According to r²SCAN, Ru₂Sm₅O₁₂ in C2/m (remark: 4f levels left out) has a calculated smallest direct band-gap energy Eg,dir of 1.25 eV. At the GGA-PBEsol level, anhydrite (calcium sulfate) (remark: without LO-TO splitting) shows a highest phonon wavenumber at q = 0 (without LO–TO splitting) of 1126 1/cm. In experiments on CaSO4 (Cmcm), the highest zone-centre phonon is 1160 cm⁻¹ (Raman). According to r²SCAN, Cs3Nd2HoO6 in C2/m has an electron density-of-states effective mass of 1.1 m0, an effective DOS Nc (T = 300 K) of 3.1e+19 cm⁻³, an energy separation to the next conduction band of 0.98 eV, a hole mass of 2.8 m0, a mdh* of 7.0 m0 and a 300 K effective density of valence-band states NV of 4.6e+20 cm⁻³. According to GGA-PBEsol, Sr2NbO4 in I4/mmm (-1% uniaxial strain along [110]) has a lowest optical-branch frequency at the BZ center (negative for an imaginary mode) of 83.46 1/cm. According to r2SCAN+rVV10, the B3 BeTe(100)/orthorhombic PdP₂O₆(010) interface has a shortest interatomic distance across the interface of 1.49 Å. At the r2SCAN with HSE06 band edges level, Sr on the Ag site in chalcopyrite silver aluminum sulfide (under the most favorable growth conditions for the defect) (remark: further charges may be stable) shows a formation energy at the VBM for charge state +1 of -0.05 eV and a formation energy at the VBM for charge state 0 of 3.04 eV. According to r²SCAN, neutral O at an interstitial site in In₂ZnTi₉ in P4/mmm (simulation box of 24 atoms) has a largest displacement magnitude among host-lattice atoms of 0.119 Å. At the r2SCAN+rVV10 level, Au₂SrO₄ in P4₂/mmc shows a modulus of rigidity (G) of 31 GPa and an elastic modulus (E) of 79 GPa. At the r2SCAN + spin-orbit coupling level, holes in SnPtS₄ in P2/m (remark: The undoped crystal's own electrons and holes change the coefficient by 10 μV/K or more up to 10¹⁸ per cm³ at 900 K, and the second set's often at heavier doping and lower temperature too. Those values hang on the gap, and on giving electrons and holes the same relaxation time. r2SCAN usually makes a gap too narrow. HSE06 gives these bands a gap of 1.82 eV) shows a (PF/τ)_max (300 K) of 9.6 ×10¹⁰ W/(m K² s), a (PF/τ)_max (600 K) of 26 ×10¹⁰ W/(m K² s) and a (PF/τ)_max (900 K) of 44 ×10¹⁰ W/(m K² s). At the r²SCAN level, CuNdSb₂ in P4/nmm shows a product of resistivity and electron mean free path along the least favourable axis of 85.2 ×10⁻¹⁶ Ω m². According to isotropic Eliashberg theory in r2SCAN, Pd₂ScSi in Cmcm has an isotropic Eliashberg Tc of 0.0 K. According to r²SCAN, largely disordered AlAu on amorphous ZrO2 with 7 O/nm² between them (remark: a learned potential made the glass) has a vacuum work function of the electrode cleaved from the insulator of 5.110 eV. At the r2SCAN+rVV10 level, the cubic antiperovskite Na₃OCl(100)/kesterite-type Cu₂ZnGeTe₄(001) interface shows an ideal work of separation (W_sep) of 1.09 J m-2, a shortest interatomic distance across the interface of 1.81 Å and an interfacial dipole energy of -1.93 eV. At the r2SCAN+rVV10 level, Pd3V2S8 in P-3m1 shows a modulus of rigidity (G) of 10.0 GPa, an elastic modulus (E) of 25.9 GPa, a negative ratio of transverse to axial strain of 0.29, a ρ_calc of 3.91 g cm⁻³, a bulk modulus of 20.5 GPa and a universal anisotropic index of 0.40. At the r2SCAN + spin-orbit coupling level, cubic elpasolite GdNaCs₂F₆ shows a Gd orbital magnetic moment (spin quantization axis along a) of 0.012 μB. At the r2SCAN+rVV10 level, AgLaTeSe in P2₁/c shows a C46 of 2.3 GPa. According to r2SCAN with HSE06 band edges, Co at an interstitial site in B1 magnesium oxide (remark: further charges may be stable) has a ZPL position for electron capture by a center of charge +2 of 3.81 eV, a Franck–Condon shift for electron capture at charge +2 of 1.52 eV, a mean phonon energy of the q → q − 1 electron-capture transition with q = +2 of 74 meV, a classical electron capture barrier for charge state +2 of 0.86 eV, an emission maximum assuming radiative electron capture by a center of charge +2 of 2.29 eV and a luminescence band width at 300 K for capture of an electron by the defect with charge +2 of 0.84 eV. At the r²SCAN level, Al₄Ta₂C₅ in R-3m shows a product of resistivity and electron mean free path along the least favourable axis of 197 ×10⁻¹⁶ Ω m². At the r²SCAN level, Ir₂RhMg₆ in P-3m1 shows a calculated E_gap of 0.0 eV. According to GGA-PBEsol, C₄H₁₀Cl₂N₆O₄Zn in P2₁/c (at p = 2 GPa) has a static εr of 6. According to r²SCAN, Ru9Zn7Sb8 in Fm-3m has a B0 of 149 GPa. At the r2SCAN+rVV10 with HSE06 band edges level, Se on the As site in Sr₃As₄ in Fdd2 (16b position, fractional coordinates 0.09, 0.33, 0.48, optimal growth conditions for forming the defect) shows a formation energy at the VBM for charge state +1 of 0.59 eV and a formation energy at the VBM for charge state -1 of 1.72 eV. At the optB88-vdW level, BaAuSi3 in I4mm shows a density of electronic states g(E) within roughly 0.2 eV on either side of the Fermi level of 0.263 states/eV per atom. According to r2SCAN+rVV10, the trigonal ZrTe₂(0001)/hexagonal BeO(10-10) interface (remark: this method failed a lab check: work of separation) has an ideal work of separation (W_sep) of 0.32 J m-2.